Reported measurements

composition, source, unit-cell volume [Å³]
"NaCa9CoP7O28 (R3c, hexagonal axes, 276 atoms per cell, diffraction)", experimental, 3440
"ZnCuAs (C1, F-43m, Z = 4)", experimental, 202.3
"La3Cu4P4O2 (I4/mmm, Z = 2, Guinier powder X-ray diffraction)", experimental, 437.5
"NdZn (Pm-3m, 2 atoms per cell, diffraction)", experimental, 48.91
"NdPS4 (I41/acd, Z = 16, diffraction)", experimental, 2263
"Tl2Ge2S5 (C2/c, 72 atoms per cell, diffraction)", experimental, 1890
"KPrO2 (R-3m, hexagonal axes, Z = 3)", experimental, 214
"AlCuNd (Fe2P type, P-62m, Z = 3)", experimental, 183.5
"Zn3As2 (Zn3P2 type, P42/nmc, 40 atoms per cell)", experimental, 813.3
"PrInAu2 (Fm-3m, Z = 4, diffraction)", experimental, 351.1
"La2Mg17 (hexagonal, P63/mmc, 38 atoms per cell)", experimental, 951.8
"TlBr2 (Pnna, Z = 8, diffraction)", experimental, 867.4
"LaNb2CuBrO7 (P4/mmm, Z = 1, powder)", experimental, 178
"Dy2O3 (D5_3 (bixbyite type), Ia-3, Z = 16, diffraction)", experimental, 1208
"La2MgCu2 (P4/mbm, 10 atoms per cell, X-ray diffraction)", experimental, 248.6
"La3F3Si3O9 (bastnaesite-related, P-62c, 36 atoms per cell)", experimental, 473.4
"Ti2P3H7NO13 (P213, 104 atoms per cell, 295 K, diffraction)", experimental, 981.6
"YbMnO3 (P63cm, Z = 6, 293 K, diffraction)", experimental, 361
"Co3O4 (Fd-3m, Z = 8, 301 K, diffraction)", experimental, 527.9
"MoS2 (molybdenite, P63/mmc, Z = 2)", experimental, 105
"CeMg (CsCl type, Pm-3m, Z = 1)", experimental, 59.36
"Li7VN4 (Pa-3, 96 atoms per cell, 293 K, diffraction)", experimental, 884.5
"BaHo2NiO5 (Immm, 18 atoms per cell, diffraction)", experimental, 242.6
"BaPr2ZnS5 (I4/mcm, 36 atoms per cell, diffraction)", experimental, 844.8
"Fe5PB2 (tetragonal Cr5B3 type, I4/mcm, Z = 4, 20 K, powder XRD)", experimental, 310.4
"CaFeClO2 (C2/m, 20 atoms per cell, diffraction)", experimental, 324.2
"GdCo5 (P6/mmm, 6 atoms per cell)", experimental, 84.58
"Tm (hexagonal, P63/mmc, 2 atoms per cell)", experimental, 60.22
"Na3B5Pt9 (Cmcm, Z = 4, diffraction)", experimental, 950.2
"SbV3 (A15, Pm-3n, 8 atoms per cell)", experimental, 120.6
"K6U2Mo4O21 (P-1, 33 atoms per cell, diffraction)", experimental, 594.6
"MgCd(CO3)2 (R-3, hexagonal axes, 30 atoms per cell, powder XRD)", experimental, 310.9